Simulation summary

| Formula | Space group | System | Theory | Remark | Result | experimental value |
|---|---|---|---|---|---|---|
| InScBa2S5 | Cmc2_1, No. 36 | at T = 300 K | r2SCAN+rVV10 | - | cutoff frequency for 50% of the phonon heat transport in 100 nm grains 51 cm-1; cutoff frequency for 90% of the phonon heat transport in 100 nm grains 148 cm-1 | - |
| CaSrGe2O6 | C2/c, No. 15 | - | r2SCAN meta-GGA | - | NN Ge–O separation 1.70 Å; NN Ca–O separation 2.27 Å; NN Sr–O separation 2.40 Å | - |
| ScMg6S8 | Fm-3m, No. 225 | - | r2SCAN meta-GGA | - | unscreened Drude plasma energy 1.91 eV; lowest plasmon energy ħω_pl 18.51 eV; absorptance averaged over the solar spectrum in the opaque limit 81 %; T_lum (film thickness 10 nm) 95 %; avg. Im ε_inter for λ from 800 to 2500 nm 4.0 | - |
| CdHgK2F6 | P2_1/c, No. 14 | - | r2SCAN meta-GGA | - | r2SCAN-calculated gap in the absence of spin-orbit effects 2.61 eV | - |
| Ca2Ba2P2Se | I4/mmm, No. 139 | - | HSE06 with spin–orbit coupling | - | σ/τ at zero doping and T = 600 K 0.00040 ×10¹⁸ per Ω m s; σ/τ at zero doping and T = 900 K 0.017 ×10¹⁸ per Ω m s | - |
| PbRhHfLi | F-43m, No. 216 | - | rMS-RPBEl | doubtful | electron effective mass m* 2.25 m_0 | - |
| KN3H8 | C222_1, No. 20 | - | r2SCAN and r2SCAN+rVV10 | - | static dielectric constant ε_0 6.0 | - |
| BaZrSb2 | R-3m | - | r2SCAN+rVV10 | - | G-modulus 29.4 GPa; elastic modulus 74.7 GPa; Poisson coefficient 0.27; mass density 6.09 g/cc; B 54.3 GPa; universal elastic anisotropy index 2.5 | - |
| KY(TeO3)2 | Pnma | - | r2SCAN meta-GGA | - | a-axis lattice constant 13.617 Å; lattice parameter b 6.013 Å; unit-cell edge length c 8.601 Å | a = 13.563, b = 5.991, c = 8.56 Å (298 K, diffraction, on the paper's own axes) |
| Sc2AsPO6 | R3m, No. 160 | - | SevenNet-0 (machine-learned potential) | - | elastic constant C44 17.55 GPa; highest Gamma-point phonon wavenumber of the calculated cell 698.8 cm-1; mixing energy relative to ScAsO3 and ScPO3 in the R3m structure 20.26 meV per atom; Poisson's ratio ν_H in the Hill approximation 0.340; speed of sound (longitudinal, polycrystalline) 5.494 km/s; polycrystalline transverse sound velocity 2.706 km/s | - |
| Ga2AgNaSe4 | I-42m, No. 121 | - | MACE-MPA-0 (machine-learned potential) | - | average volume per atom 26.6 Å3/atom | - |
| VNiGe | I4/mmm, No. 139 | - | SevenNet-l3i5 (machine-learned potential) | - | lowest ω_opt(Γ) (< 0 if imaginary) 65.96 cm-1 | - |
| NbHfO4 | I-4m2, No. 119 | at 16 GPa | DFT (PBEsol) | - | mean density of states in a window of roughly ±0.2 eV centred on E_F 0.517 states/eV per atom; orientationally averaged unscreened plasma frequency 3.284 eV; in-plane Drude plasma frequency 3.717 eV; free-carrier plasma energy in the c direction 2.174 eV; ρ × λ (directional average) 15.10 10⁻¹⁶ Ω m²; (ρλ)_ab 13.37 10⁻¹⁶ Ω m² | - |
| PdNaBr4 | P2_1/c, No. 14 | - | r2SCAN+rVV10 | - | electron effective mass along a direction 3° from the reciprocal axis c* 5.0 m_0; m_e*[010] 6.6 m_0; m_e* (3° from [100]) 17 m_0 | - |
| CaPt2Zn3 | Cmcm | - | r2SCAN meta-GGA | - | spectral extent of optical hyperbolicity 0.00 eV; avg. Im ε_inter for λ from 800 to 2500 nm 39 | - |
| Cs2Ge2Si2O9 | P-3 | - | r2SCAN meta-GGA | - | formation energy -2.32 eV per atom | - |
| GdPdCd | P31m | Pt substituting for Pd (next to 6 Cd and 3 Gd), 1 in 9 | r2SCAN meta-GGA | - | mean density of states in a window of roughly ±0.4 eV centred on E_F 0.624 states/eV per atom; spin polarisation in the vicinity of the Fermi level 10.32 %; net spin magnetisation per cell 67.33 μB; largest local magnetic moment (spin contribution) 6.902 μB | - |
| Ru2SrS6 | P-31m, No. 162 | - | HSE06 hybrid DFT | - | optical absorption threshold at 10 per micron 1.364 eV; spectral reflectance at 589 nm 35.50 %; refractive index n (λ = 589 nm) 3.618; imaginary part of the refractive index at 589 nm 1.054; refractive index n (λ = 193 nm) 1.977; imaginary part of the refractive index at 193 nm 1.656 | - |
| In2SrAs2 | P2/m, No. 10 | (1 1 0) slab | r2SCAN meta-GGA | - | E_surf 0.61 J m-2 | - |
| Ni2FeS3 | Pnma | - | r2SCAN meta-GGA | - | bulk modulus 103 GPa | - |
| cubic spinel zinc gallium oxide | - | (1 0 0) slab | r2SCAN meta-GGA | - | E_surf 1.38 J m-2 | - |
| Ag2Ca6P | P2_1/c, No. 14 | - | r2SCAN meta-GGA | - | bulk resistivity times mean free path along the axis where the product is largest 46.6 ×10⁻¹⁶ Ω m² | - |
| ZnSrSi | P6_3/mmc, No. 194 | - | r2SCAN meta-GGA | - | ε′(633 nm) 6.9; imaginary relative permittivity (2nk) at 633 nm 21 | - |
| Np2AgK3S6 | C2/m, No. 12 | - | r2SCAN+rVV10 | - | hole mass 6° off the a-axis 3.4 m_0; hole mass 6° off the ab-plane normal 13 m_0; m_h* (∥ b) 35 m_0 | - |
| Heusler InTiCu2 | Fm-3m, No. 225 | - | r2SCAN meta-GGA | - | dω_max/dP 3.5 cm-1/GPa; Grueneisen coefficient of the highest-lying vibrational mode 2.13; minimum Grüneisen coefficient of vibrational modes with wavenumbers of at least 50 cm-1 1.93; incompressibility 134 GPa | - |
| GaAlMg2Y2La2 | P4mm, No. 99 | superlattice with a 1 + 1 repeat | PET-OMat-S (machine-learned potential) | - | formation energy -0.30 eV per atom | - |
| CrCuAu6 | P4/mmm | - | r2SCAN meta-GGA | - | plasma frequency 5.62 eV; v_F,rms 8.52 ×10⁵ m/s; product of resistivity and mean free path 14.3 ×10⁻¹⁶ Ω m²; lowest free-carrier plasma energy 5.32 eV; maximum plasma energy ħω_p 5.76 eV; ρλ along the most favorable axis 14.0 ×10⁻¹⁶ Ω m² | - |
| BiYCa2O6 | R3, No. 146 | at T = 300 K | r2SCAN meta-GGA | - | lattice thermal conductivity (k_L) 7.7 W/m·K; κ_L (isotopically pure) 7.7 W/m·K; phonon thermal conductivity κ_ph in grains of size 100 nm 4.4 W/m·K; lattice component of thermal diffusivity 3.2 mm²/s; constant-volume volumetric heat capacity ρc_v 2.37 MJ/(m³ K); heat-capacity-weighted anharmonic linewidth (% of frequency) 1.8 | - |
| Ti2Mn3Co | R-3m | - | r2SCAN meta-GGA | - | average volume per atom 14.1 Å3/atom | - |
| ThCu2Rb2Te4 | C2/m, No. 12 | - | HSE06 hybrid DFT | - | theoretical band gap 1.00 eV | - |
| PdFr2H4 | P4_2/mnm, No. 136 | - | r2SCAN+rVV10 | - | electron effective mass in the ab plane 3.4 m_0; electron effective mass m_e* along the c direction 0.60 m_0 | - |
| PuLa2Na3Te6 | C2/m, No. 12 | - | r2SCAN+rVV10 shifted to the HSE06 gap | - | theoretical absorption onset energy minus bandgap 0.38 eV; threshold energy for direct absorption of 10 per micrometer 3.24 eV; α_dir(589 nm) 0.00 per μm; ideal solar conversion efficiency of a 0.5 micron thick PV cell without phonon-assisted absorption 11.7 % | - |